Simulation summary

With r²SCAN+rVV10 with HSE06 band edges, we obtain for P63cm YInO3(11-20) on Fdd2 Sr3P4(110) a band offset VBM(YInO3) − VBM(Sr3P4) of -1.96 eV and a band offset CBM(YInO3) − CBM(Sr3P4) of 0.109 eV. Calculations on alpha-sodium ferrite [#166] with r²SCAN+U yield a maximum atomic magnetic moment μ_max of 4.03 μ_B, a volume magnetization μ0M of 0.00 T and an E(lowest non-FM order) − E(FM) of -1 meV per magnetic atom. When it is measured, the saturation moment per atom is 1.25 μB (in a saturating field, pulsed-field magnetization to 25 T). When NaFeO2 (β, Pna21) is measured, the ordered moment is 4.2 μB (for Fe, 290 K). With DFT (r2SCAN), we obtain for PdZnIn [#139] an ε1 at 633 nm of -11 and an imaginary part of the dielectric function at 633 nm of 8.0. With PET-MAD-S 1.6 (machine-learned potential), we obtain for Ag2ZnSiS4 [#7] (P = 1.5 GPa) an average volume per atom of 20.4 Å³ per atom. With DFT (r2SCAN), we obtain for PbAc3Ga5O14 [P321] a mean phonon frequency ⟨ω⟩ for Pb atoms of 142 cm⁻¹, a mean phonon frequency ⟨ω⟩ for Ga atoms of 249 cm⁻¹, a mean phonon frequency ⟨ω⟩ for Ac atoms of 96 cm⁻¹ and a mean phonon frequency ⟨ω⟩ for O atoms of 421 cm⁻¹. Calculations on TiNiAg [I4mm] with MACE-MPA-0 (machine-learned potential) yield a lowest optical-branch frequency at the BZ center (negative for an imaginary mode) of 135.1 cm⁻¹. Calculations on free holes in ThGeTe [#139] with r²SCAN + SOC (remark: The undoped crystal's own electrons and holes change the coefficient by 10 μV/K or more up to 10²⁰ per cm³ at 300 K, up to 10²¹ at 600 K and up to 10²¹ at 900 K, and the second set's often at heavier doping and lower temperature too. Those values, of which some even have their sign reversed, hang on the overlap, and on giving electrons and holes the same relaxation time. r2SCAN can close a real gap. HSE06 gives these bands no gap) yield a thermopower at 900 K for a doping level of 1e+18 cm⁻³ of -12 μV K⁻¹ and a thermopower at 900 K for a doping level of 1e+19 cm⁻³ of -12 μV K⁻¹. Calculations on Y3Se4 [#221] with r²SCAN+rVV10, from the Fermi surface yield a ⟨ħω_p⟩ of 3.73 eV.